Computed values

PKU-5 (Al4B6O15), Ho on Al's site, site 9b at 0.02 0.77 0.06 | r²SCAN with HSE06 band edges | zero phonon line (electron capture at charge +1) 6.53 eV | relaxation energy (electron capture at charge +1) 1.47 eV | mean phonon energy (electron capture at charge +1) 105 meV | lower bound on the Huang Rhys factor (electron capture at charge +1) 14.0 | classical barrier to nonradiative capture (electron capture at charge +1) 4.37 eV | emission peak if radiative (electron capture at charge +1) 5.06 eV
Hg2ReO5 in P-1 | r²SCAN+rVV10 | elastic constant (C44) 17.0 GPa | elastic constant (C55) 7.5 GPa | elastic constant (C66) 12.3 GPa | elastic constant (C14) 2.5 GPa | elastic constant (C15) -1.7 GPa | elastic constant (C16) -2.3 GPa
(131)-oriented TaV4B6 surface in #65, terminated by B over VB2 | r²SCAN | tensile surface stress averaged over directions 3.7 N/m
amorphous La81Al19 oxide | r²SCAN+rVV10 (remark: a learned potential made the glass) | harmonic heat capacity (100 K) 0.181 J/(g K) | harmonic heat capacity (150 K) 0.254 J/(g K) | harmonic heat capacity (200 K) 0.304 J/(g K) | harmonic heat capacity (250 K) 0.338 J/(g K) | harmonic heat capacity (300 K) 0.362 J/(g K) | harmonic heat capacity (400 K) 0.391 J/(g K)
NiCu7 in #225 | HSE | density of states within about 0.2 eV of the Fermi level 0.206 states/eV per atom
Li2CdGeSe2Te2 in C2 | SevenNet-l3i5 (machine-learned potential) | bulk modulus 28 GPa
TaCo3Ga2 in P4/mmm | r²SCAN | volume 12.7 Å³ per atom
Hf2Ni4ZnGa in #164 | r²SCAN | shear modulus 63.5 GPa | Young's modulus 169 GPa | Poisson ratio 0.33 | density 10.7 g/cm³ | hydrostatic bulk modulus 170 GPa | universal anisotropy index 0.07
Ag7Te2Br3 in #36 | AMSET without the carriers' screening of phonons (r²SCAN's bands fitted to HSE06's, with spin-orbit coupling) | mobility of holes at 900 K by AMSET 1 cm²/(V s) | peak power factor with holes at 900 K by AMSET 3.2 μW/(cm K²) | Seebeck coefficient with 10¹⁹ holes per cm³ at 900 K by AMSET 535 μV/K | peak figure of merit with holes at 900 K for an assumed lattice 0.25 | mobility of holes at 900 K by AMSET along the second-best axis 1 cm²/(V s) | rate at which polar phonons scatter holes in the pure crystal at 900 K 589.3 per ps
Cu2HgSiTe3S in #8 | r²SCAN+rVV10 | elastic constant (C44) 33.3 GPa | elastic constant (C55) 33.3 GPa | elastic constant (C66) 16.5 GPa | elastic constant (C15) -0.5 GPa | elastic constant (C25) -0.6 GPa | elastic constant (C35) -3.0 GPa
Li7Ge2 in Cmmm | r²SCAN+SOC (remark: The undoped crystal's own electrons and holes change the coefficient by 10 μV/K or more up to 10²¹ per cm³ at 300 K, up to 10²¹ at 600 K and up to 10²¹ at 900 K, and the second set's often at heavier doping and lower temperature too. Those values, of which some even have their sign reversed, hang on the overlap, and on giving electrons and holes the same relaxation time. r2SCAN can close a real gap. HSE06 gives these bands no gap) | undoped conductivity over relaxation time (c, 300 K) 260 ×10¹⁸ per Ω m s | undoped conductivity over relaxation time (c, 600 K) 260 ×10¹⁸ per Ω m s | undoped conductivity over relaxation time (c, 900 K) 260 ×10¹⁸ per Ω m s
vacancy-ordered double perovskite rubidium hexabromostannate, (001)-plane biaxial strain: +0.75% | r²SCAN | energy relative to the unstrained cell 0.176 meV/atom | mean in-plane stress, positive in tension 0.134 GPa
Zn2InGaO5 in #194 | HSE | theoretical band gap 3.06 eV; vs measured: band gap = 3.16 eV (powder, diffuse reflectance)
C2/m TaSb2(20-1) on Fm-3m PbSe(110) | r²SCAN+rVV10 | shortest distance across 2.72 Å
monolayer MoSe2 on Td-WTe2 | r²SCAN+rVV10 | unrelaxed work of separation 0.274 J/m² | spacing 3.49 Å | work function of the contact 4.59 eV | change of vacuum level on adding the sheet 0.0837 eV
Zr3GeO8 in I-42m | Boltzmann equation in r²SCAN | share of the lattice thermal conductivity that is tunnelling between modes at 300 K by the Boltzmann equation in r2SCAN 11.00 % | ratio of the best direction's lattice thermal conductivity to the worst's at 300 K by the Boltzmann equation in r2SCAN 1.27 | lattice thermal conductivity in its worst direction at 300 K by the Boltzmann equation in r2SCAN 3.82 W/(m K) | mean width of the phonons, as a share of their frequency, in r2SCAN at 300 K 2.3 % | mean lattice thermal conductivity in r2SCAN at 300 K 4.52 W/(m K)
Ta2V3W in #166 | LDA (remark: doubtful: the average over energy may be far from the value at the Fermi level itself, and can even change the other way) | density of states within about 0.2 eV of the Fermi level 0.562 states/eV per atom
rutile titania, substitutional Pt on the Ti site | r²SCAN with HSE06 band edges | emission width at 300 K (electron capture at charge +1) 0.50 eV
Ag2AuNpCl8 in #2 | r²SCAN+rVV10 | electron density of states mass 11 m_e | effective density of conduction states at 300 K 9e+20 per cm³ | distance to the next conduction band of its spin 0.47 eV | hole mass 11 m_e | hole density of states mass 7.5 m_e | effective density of valence states at 300 K 5.2e+20 per cm³
CrNi2Rh5 in I4/mmm | r²SCAN | magnetisation 0.097 T | spin polarisation at Fermi level -46 %
F-43m CuBr(110) on P-4m2 AlInAs2(100) [zincblende (110)] | r²SCAN+rVV10 with HSE06 band edges (remark: not checked against measurements) | valence offset (film less substrate) -0.61 eV | conduction offset (film less substrate) 0.18 eV
MAX-phase Ti2AlN (0001)/cubic C (111) stack | r²SCAN+rVV10 with HSE06 band edges (remark: this method failed a lab check: a barrier's change between two metals on one substrate) | electron barrier 4.31 eV | hole barrier 0.991 eV
CeIrIn5 in #123, substitutional Sn on the In site (12-fold site), 1 of 20 replaced | HSE | density of states within about 0.4 eV of the Fermi level 0.317 states/eV per atom | spin polarisation near the Fermi level -2.75 % | net spin moment of the cell 3.776 μB | largest spin moment on one atom 0.973 μB
BaInIO6 in #149, temp. 300 K | r²SCAN | lattice thermal conductivity (a) 4.7 W/(m K) | lattice thermal conductivity (b) 4.7 W/(m K) | lattice thermal conductivity (c) 3.2 W/(m K)